{"formula": "NdMo6S8 (rhombohedral, R-3, 45 atoms per cell, hexagonal axes)", "source": "lab-measured", "volume of the unit cell": "819 Å³, or 18.20 Å³ per atom"}
{"formula": "Cs2TiP4O13 (P-1, 40 atoms per cell, diffraction)", "source": "lab-measured", "volume of the unit cell": "624 Å³, or 15.60 Å³ per atom"}
{"formula": "KNa3Al4Si4O16 (nepheline, P63, 56 atoms per cell)", "source": "lab-measured", "volume of the unit cell": "724.2 Å³, or 12.93 Å³ per atom"}
{"formula": "Sr(GaIr)2 (Fddd, 40 atoms per cell, X-ray diffraction)", "source": "lab-measured", "volume of the unit cell": "813.3 Å³, or 20.33 Å³ per atom"}